Simulation summary

- orthorhombic SrSbSe3 (space group P2_12_12_1): r²SCAN+rVV10 shifted to the HSE06 gap refractive index at 589 nm (along a) 4.45, refractive index at 589 nm (along b) 3.31, refractive index at 589 nm (along c) 5.44
- tetragonal strontium zinc sulfide SrZn3S4 (space group P4/mmm): GGA-PBEsol formation energy -0.80 eV/atom
- amorphous W68Fe16Mo16 (at.%): r²SCAN (remark: a learned potential made the glass; some cells are partly ordered) density 15.9 g/cm³
- tetragonal hafnium rhodium aluminum boride Hf2Rh5AlB2 (space group P4/mbm): r²SCAN quadrupole coupling size (Al) 1.82 MHz, highest NQR line (Al) 0.546 MHz, field gradient Vzz (B) -0.40 ×10²¹ V/m², field gradient's asymmetry (B) 0.15, quadrupole coupling size (B) 0.396 MHz, highest NQR line (B) 0.199 MHz
- C13H14O3S (space group P-1): HSE calculated band gap 4.41 eV
- orthorhombic YF3 (space group Pnma), S on F's site, site 4c at 0.48 0.25 0.91: HSE (remark: further charges may be stable) transition level above valence band (+3/+1) 2.88 eV, transition level below conduction band (+3/+1) 7.37 eV, transition level above valence band (+1/0) 3.61 eV, transition level below conduction band (+1/0) 6.64 eV, transition level above valence band (0/-1) 5.23 eV, transition level below conduction band (0/-1) 5.01 eV
- La2Zn2AsSbO2 (space group P4mm), +2.4% biaxial strain in the (001) plane: AM05 volume 20.0 Å³/atom
- rhombohedral molybdenum sulfide Mo3S4 (space group R-3), neutral vacant sulfur site, S-rich growth conditions, 6c site at fractional coordinates (0, 0, 0.22): r²SCAN formation energy 2.74 eV
- B1 MgO (100) covered by cubic SiC2N4 (100): r²SCAN+rVV10 with HSE06 band edges valence offset (film less substrate) 0.811 eV, conduction offset (film less substrate) -0.319 eV
- niccolite (nickel arsenide): GGA-PBEsol volume 13.9 Å³/atom; vs measured: volume = 14.07 Å³/atom (diffraction)
- Sb2CrO2S3 (space group I4/mmm): GGA-PBEsol volume 15.6 Å³/atom
- RbIn3Br4 (space group Cmmm): HSE calculated band gap 2.05 eV
- Cs2Cu2PdBr6 (space group C2/m): HSE calculated least direct gap 1.81 eV, calculated band gap with spin-orbit coupling 1.64 eV
- trigonal Rb3Sb2Br9 (space group P-3m1), at the r2SCAN+rVV10 geometry: r²SCAN0 calculated band gap 3.09 eV; vs measured: optical gap = 2.48 eV (at an unstated temperature)
- orthorhombic hafnium boride Hf3B4 (space group Immm): r²SCAN elastic constant (C11) 544 GPa, elastic constant (C12) 104 GPa, elastic constant (C13) 74.1 GPa, elastic constant (C22) 424 GPa, elastic constant (C23) 125 GPa, elastic constant (C33) 434 GPa
- orthorhombic zirconium tin sulfide ZrSnS4 (110) surface (space group Imma), 5.1 Å slab: r²SCAN surface energy 0.40 J/m2
- AgPb2Br5 (space group C2/c): r²SCAN+rVV10 electrons per atom (filled shells, Ag 4d) 9.9, band centre from the valence band top (filled shells, Ag 4d) -2.55 eV, electrons per atom (filled shells, Pb 6s) 2.0, band centre from the valence band top (filled shells, Pb 6s) -7.50 eV, electrons per atom (filled shells, Pb 6p) 1.3, electrons per atom (filled shells, Br 4p) 5.4
- orthorhombic calcium nickel fluoride CaNiF5 (space group Immm): r²SCAN net magnetic moment 0.00 μB/atom
- orthorhombic intermetallic V9Cu (010) surface (space group Cmmm), 4.0 Å slab: HSE03 density of states within about 0.2 eV of the Fermi level 1.163 states/eV per atom
- trigonal barium gallium hydride BaGa2H2 (space group P-3m1): r²SCAN wavelength (dip in reflectance) 580 nm, reflectance (dip in reflectance) 38 %
- galena (PbS) (space group Fm-3m): perturbation theory (r²SCAN) electronic permittivity, as AMSET was given it 14.0
- cubic barium lanthanum manganese oxide BaLa3Mn4O12 (space group Im-3m): r²SCAN+U field gradient's asymmetry (Mn) 0.00, quadrupole coupling size (Mn) 5.94 MHz, highest NQR line (Mn) 1.78 MHz, field gradient Vzz (O) 7.42 ×10²¹ V/m², field gradient's asymmetry (O) 0.20, quadrupole coupling size (O) 4.59 MHz
- tetragonal intermetallic MoZn2Al (space group P4/mmm): OFR2 calculated band gap 0.00 eV
- monoclinic yttrium telluride Y5Te6 (space group C2/m): r²SCAN+rVV10 reflectance (450 nm) 24 %, reflectance (550 nm) 20 %, reflectance (633 nm) 12 %, reflectance (650 nm) 10 %